According to DFT-r2SCAN, sodium niobate (#70) has a V/N of 13.2 Å3/atom. Experimentally, NaNbO3 (Pbcm) has a volume of 11.89 Å³/atom (diffraction).
At the MACE-MPA-0 (machine-learned potential) level, the (10-10) surface plane of lithium chloride (#186) (13.6 Å thick film) shows a surface formation energy of 0.20 J/m2.
At the DFT-HSE06 level, Zn2MgN2 (#164) shows a calculated minimum direct band gap of 1.45 eV.
According to DFT-r2SCAN, Cs3TlMo2O8 (P-3m1) has an electronic dielectric permittivity εel (r2SCAN meta-GGA) of 2.98.
According to PBE+D3(BJ), a 2D sheet of SbNbC2 (bilayer, 180° twist, Sb on top of Nb) has a bilayer E_bind per unit area of 0.970 J/m2.
According to DFT-r2SCAN, HgNa2O2 (#139) has an electronic dielectric permittivity εel (r2SCAN meta-GGA) of 3.45.
At the DFT-r2SCAN level, AlNaCs2P2 (#72) shows an εs of 10.3.
At the PET-MAD-S 1.6 (machine-learned potential) level, lithium niobite (LiNbO2) (ε_biax = +1.5% in the (0001) plane, all other strains zero) shows a total energy per atom referenced to zero strain of 6.053 meV per atom and a mean in-plane normal stress in the tension-positive convention of 6.593 GPa.
According to G0W0 from r2SCAN (with r2SCAN's spin-orbit coupling added), PbFCl-type lead fluoroiodide has a calculated minimum direct band gap (G0W0+SOC) of 3.05 eV and a smallest vertical gap minus band gap by single-shot GW including spin-orbit effects of 0.00 eV.
At the DFT-r2SCAN level, BaSO4 (I41/amd) shows a density of 4.48 g/cm³, a formation energy with respect to competing phases of 38 meV per atom and a cohesive energy per atom of 5.14 eV per atom. Experimentally, BaSO4 (Pnma) has a cohesive energy of 2929 kJ/mol (298 K, standard enthalpy of atomisation). Experimentally, BaSO4 (rhombic, Pnma) has a density of 4.5 g/cm³.
According to the Bethe-Salpeter equation (on r2SCAN's bands), Hg2TaOF5 (P-1) has a total oscillator strength of the lowest bright exciton of 4.67 per nm³, an energy of the lowest singlet exciton relative to the lowest triplet of 853.2 meV, a lowest bright exciton oscillator strength for optimally polarised light of 14.0 per nm³, a S1 exciton binding energy (BSE) of 0.814 eV, a splitting between the lowest singlet and the lowest bright exciton of 0.000 meV and an E(first non-dark singlet) − E(S1) of 0.000 meV.
According to DFT-r2SCAN, Rh3Fe (#194) has a density of 11.25 g/cm³, a formation energy with respect to competing phases of 20 meV per atom and an electronic density of states at the Fermi level N(EF) of 0.70 per eV per atom.
According to RPBE, GaScN2 (#166) ((0001) biaxial strain, ε = +0.5%) has a total energy per atom referenced to zero strain of 0.688 meV per atom and a mean in-plane normal stress in the tension-positive convention of 2.243 GPa.
According to PET-OMat-S+D3(BJ) (machine-learned potential), GeSiC2 (#187) has a V/N of 14.2 Å3/atom.
At the DFT-r2SCAN level, GaPd2Y (#62) shows a formation enthalpy of -0.92 eV per atom.
At the DFT-r2SCAN level, Mn3NaN4 (#221) shows a density of 5.44 g/cm³, a cohesive energy per atom of 3.86 eV per atom and an electronic density of states at the Fermi level N(EF) of 0.385 per eV per atom.
At the DFT-PBE level, β-Cu2BaS2 (ε_biax = +3% in the (001) plane, all other strains zero) shows a calculated minimum vertical band gap of 0.534 eV. When unstrained Cu2BaS2 (α, Pnma) is measured, the band gap is 2.3 eV.
At the DFT-r2SCAN level, barium digermanide (#164) shows a formation enthalpy of -0.60 eV per atom.
According to DFT-PBEsol, SrIr2 (Fd-3m) has a Hill-averaged Poisson ratio of 0.345, a polycrystalline longitudinal elastic wave velocity vl of 4.187 km s⁻¹, a polycrystalline transverse sound velocity of 2.039 km s⁻¹ and a Debye temperature ΘD from the average sound velocity of 257.2 K. Experiment gives it a Debye temperature of 214 K (cubic Laves phase C15 (MgCu2 type), ceramic, calorimetric, specific heat).
At the DFT-r2SCAN level, Zn4KSb3O12 (#146) shows a calculated E_gap of 2.50 eV.
According to DFT-PBEsol, Rb2DyCuCl6 (Fm-3m) has a maximum local spin moment of 4.661 μB.
At the r2SCAN+D4 level, TiCuLi3S4 (#186) shows a density of 2.60 g/cm³ and a formation energy with respect to competing phases of 122 meV per atom.
According to a learned potential, harmonic, on a structure that the potential relaxed and DFT didn't, P8Cl (C2/m) has a lowest zone-center optical phonon frequency (MLIP, imaginary shown as negative) of 61 cm-1, a maximum phonon frequency at Γ from a machine-learned interatomic potential (no NAC) of 499 cm-1, a lowest cell-doubling zone-boundary phonon frequency (MLIP, imaginary modes shown as negative) of 32 cm-1, an imaginary soft-mode frequency from an ML potential (most negative value, 0 if none) of 0 cm-1, a highest phonon wavenumber calculated with a machine-learning force field of 499 cm-1 and an average vibrational frequency calculated with a machine-learned force field of 288 cm-1.
According to DFT-r2SCAN, hexagonal delafossite copper scandium oxide has a formation enthalpy of -2.59 eV per atom.
At the DFT-r2SCAN level, SrBC2Br (#4) shows a formation enthalpy of -0.95 eV per atom.
At the r2SCAN+U level, cobalt(III) phosphate (#152) shows a net magnetization of 0.00 μ_B/atom.
According to HSE06@PBE, antifluorite sodium telluride (under uniaxial strain of -2% in the [001] direction) has a calculated minimum vertical band gap of 2.813 eV.
According to r2SCAN+rVV10, TaCsB6O12 (#163) has a calculated minimum direct band gap of 5.28 eV.
At the DFT-r2SCAN level, MoLi4O5 (#2) shows an electron self-trapping energy of 0.68 eV, an electron polaron level below the CBM of 1.65 eV and a depth of the self-trapped electron level on Mo of 1.65 eV.
At the DFT-r2SCAN level, silver (#225) (pressure: 10 GPa) shows an intrinsic resistivity at 300 K of 1.3 uOhm cm. As measured, Ag (Fm-3m) at ambient pressure has a resistivity of 1.62 μΩ cm (300 K, conductivity).
At the DFT-PBEsol level, BeHf2Si (#38) shows a V/N of 16.0 Å3/atom.
At the PBE+D3(BJ) level, B2NP (#25) shows an electron effective mass m* of 0.59 m0.